compound  space group  case  observed  method  remark  result
L21 AlAu₂Mn  -  -  -  r2SCAN meta-GGA  -  nearest neighbours (Au–Al) 2.76 Å; nearest neighbours (Au–Mn) 2.76 Å
monoclinic MoO₂(101̄)/RbAu(110) interface  -  -  -  r2SCAN+rVV10  this method failed a lab check: work of separation  work of separation 0.81 J/m²
Ir₃MgSb₃Ta₂  Cc  Sb monovacancy, 4a site at (0.24, 0.08, 0.76)  -  r2SCAN with HSE06 band edges  further charges may be stable  transition level above valence band (+1/0) 0.20 eV; transition level below conduction band (+1/0) 1.32 eV; transition level above valence band (0/-1) 0.39 eV; transition level below conduction band (0/-1) 1.14 eV; transition level above valence band (-1/-2) 0.97 eV; transition level below conduction band (-1/-2) 0.55 eV
Hg₃I₄In  Cmcm  -  -  r2SCAN+rVV10  -  energy of formation -0.35 eV per atom
AsGe₂Ni₁₀O₁₆  R3̄m  -  -  r2SCAN meta-GGA  -  density 6.17 g/cm³; cohesive energy 4.85 eV/atom; states at Fermi level 0.348 per eV per atom
Au₄Pd₅Sn  P4/m  (310) slab  -  r2SCAN meta-GGA  -  work function 5.03 eV
PrCuSi  P63/mmc  -  -  r2SCAN meta-GGA  metallic, and in good metals electrons carry most of the heat  bulk over shear modulus 1.80; longitudinal sound speed 5.09 km/s; transverse sound speed 2.87 km/s; mean sound speed 3.20 km/s; Debye temperature 346 K; minimum lattice thermal conductivity 0.80 W/(m K)
Nb₂O₇Ti  P1  -  -  r2SCAN meta-GGA  -  elastic constant (C44) 52.2 GPa; elastic constant (C55) 51.6 GPa; elastic constant (C66) 47.9 GPa; elastic constant (C14) 1.1 GPa; elastic constant (C15) 0.1 GPa; elastic constant (C16) 0.5 GPa
AlGa₂N₃  P3m1  uniaxial strain ∥ [0001]: +3%, transverse dimensions constant  AlGa2N3 (alloy, P63mc): band gap 4.09 eV (film, photoluminescence peak)  HSE06 hybrid DFT  -  computed band gap 3.30 eV
Ag₃F₇Pt  Cm  -  -  r2SCAN meta-GGA  -  gap slope with pressure -28.5 meV/GPa; computed gap slope with log volume 1.35 eV; computed least direct gap slope with log volume 1.46 eV; hydrostatic bulk modulus 47.3 GPa
PtSSe  P2₁/m  -  -  r2SCAN+rVV10  -  hole density of states mass 1.5 m_e; effective density of valence states at 300 K 4.7e+19 per cm³; distance to the next valence band 0.94 eV
α-W(110)/Pd₃S(110) interface  -  -  -  r2SCAN+rVV10  -  work of separation 4.00 J/m²; shortest distance across 2.37 Å; contact potential -0.590 eV